Computed values

formula, symmetry, system, functional, remark, result, measured
SrK2GeO4, I-4, -, r2SCAN, -, mean Bader basin volume (K) 21.0 Å³; mean Bader basin volume (Sr) 19.4 Å³; mean Bader basin volume (Ge) 8.6 Å³; mean Bader basin volume (O) 19.5 Å³, -
Li3Sm2DyTe6, C2/m, -, r2SCAN+rVV10, -, nearest neighbours (Li–Te) 3.02 Å; nearest neighbours (Dy–Te) 3.07 Å; nearest neighbours (Sm–Te) 3.12 Å, -
GaIn2BiS6, P21/m, "Bi-site vacancy, under the most favorable growth conditions for the defect", r2SCAN+rVV10 with HSE06 band edges, -, formation energy with Fermi level at valence band top (charge +3) -0.38 eV; formation energy with Fermi level at valence band top (charge +2) -0.15 eV; formation energy with Fermi level at valence band top (charge +1) 0.24 eV; formation energy with Fermi level at valence band top (charge -1) 3.11 eV; formation energy with Fermi level at valence band top (charge -2) 4.83 eV; formation energy with Fermi level at valence band top (charge -3) 5.99 eV, -
In9Co2La, P6/mmm, -, r2SCAN, -, states at the Fermi level per eV per atom of its element (La 5d) 0.96; states at the Fermi level per eV per atom of its element (La 4f) 0.16; states at the Fermi level per eV per atom of its element (Co 3d) 0.77; states at the Fermi level per eV per atom of its element (In 5s) 0.070; states at the Fermi level per eV per atom of its element (In 5p) 0.12, -
Pd6Ti5Zr, Cmmm, -, r2SCAN, -, volume 15.9 Å³ per atom, -
Zn2Ir5GeB2, P4/mbm, -, r2SCAN, -, absorption of a small sphere in water (400 to 700 nm) 12 μm²/μm³; absorption of a small sphere in water (700 to 1350 nm) 6.2 μm²/μm³, -
"Zn0.75Mg0.25S0.3125Te0.6875/InxGa1−xAs (x = 0.375) interface, coherently strained to (110)-oriented InP", -, -, HSE06+SOC, -, hole barrier from the first layer into the second -0.448 eV; computed first layer's gap 1.985 eV; computed second layer's gap 0.575 eV, -
PbMg2GeAs4, I-4, -, PBEsol, -, lowest optical phonon at the zone centre (negative if imaginary) 49.98 cm⁻¹, -
Rb5PTe, P4/mmm, -, r2SCAN+rVV10, -, energy above hull 0.0 meV/atom; cohesive energy 2.15 eV/atom; density 3.37 g/cm³; formation energy with spin-orbit coupling -0.690 eV/atom, -
GaN channel with an a-ZrO1.22N0.52 dielectric, -, -, r2SCAN with hybrid band edges, a learned potential made the glass; this method failed a lab check: barrier for electrons, electron barrier 0.806 eV, -
Hf3N4 (trihafnium tetranitride), C2/m, "Sc incorporated on the Hf sublattice, crystallographic site 4i, (x, y, z) = (0.23, 0, 0.73)", r2SCAN with HSE06 band edges, -, transition level above valence band (0/-1) 0.01 eV; transition level below conduction band (0/-1) 1.88 eV, -
SrScO4B, Pnma, -, r2SCAN, -, elastic constant (C44) 18.2 GPa; elastic constant (C55) 78.4 GPa; elastic constant (C66) 30.3 GPa, -
Ag3Cu3P2S8, P1, interstitial Ag, r2SCAN with HSE06 band edges, further charges may be stable, zero phonon line (hole capture at charge -1) 1.84 eV; relaxation energy (hole capture at charge -1) 0.35 eV; mean phonon energy (hole capture at charge -1) 23 meV; lower bound on the Huang Rhys factor (hole capture at charge -1) 15.1; classical barrier to nonradiative capture (hole capture at charge -1) 1.61 eV; emission peak if radiative (hole capture at charge -1) 1.49 eV, -
SnPb3S4, R-3m, in the Pb3SnSe4 lattice, TPSSh, -, computed smallest direct gap 0.917 eV, -
cubic scandium(III) oxide, -, "Dy incorporated on the Sc sublattice, Wyckoff 24d, x = 0.29, y = 0, z = 0.25, optimal growth conditions for forming this defect", r2SCAN with HSE06 band edges, -, formation energy with Fermi level at valence band top (charge 0) 0.41 eV, -
Ba(BrO3)2 (barium bromate), Fdd2, -, "an estimate of Ce³⁺'s light (PBEsol ΔSCF and a learned potential's force constants, scaled to measurement)", -, estimated energy of Ce³⁺'s 5d-4f emission 2.75 eV, -
TmDy2Cs3Se6, C2/m, -, r2SCAN+rVV10, 4f levels left out, energy above hull 2 meV/atom; density 6.01 g/cm³, -
ilmenite-type calcium metastannate, -, -, rev-vdW-DF2, -, computed band gap 3.00 eV, "band gap 4.4 eV (powder, optical absorption)"
Cr2V3B6, Cmmm, "(131) slab, ISPIN = 1", r2SCAN, -, work function 4.82 eV, -
SnRb2O2, P212121, holes, HSE06+SOC, -, Seebeck coefficient at 600 K (doping 1e+18 per cm³) 647 μV/K; Seebeck coefficient at 600 K (doping 1e+19 per cm³) 449 μV/K; Seebeck coefficient at 600 K (doping 1e+20 per cm³) 256 μV/K; Seebeck coefficient at 600 K (doping 1e+21 per cm³) 92 μV/K, -
CuBiSrSe3, P21/m, -, HSE06+SOC, -, undoped Seebeck coefficient (600 K) -370 μV/K; undoped Seebeck coefficient (900 K) -241 μV/K, -
Be4PbSSe4, I-4m2, in the CdBe4SSe4 lattice, PBEsol, without LO-TO splitting, highest zone-center phonon 596 cm⁻¹, -
CsTmCdBr6, P312, -, r2SCAN+rVV10, 4f levels left out, computed least direct gap 4.03 eV, -
Pd2LaAs2, I4/mmm, -, r2SCAN, -, reflectance (450 nm) 47 %; reflectance (550 nm) 50 %; reflectance (633 nm) 48 %; reflectance (650 nm) 49 %, -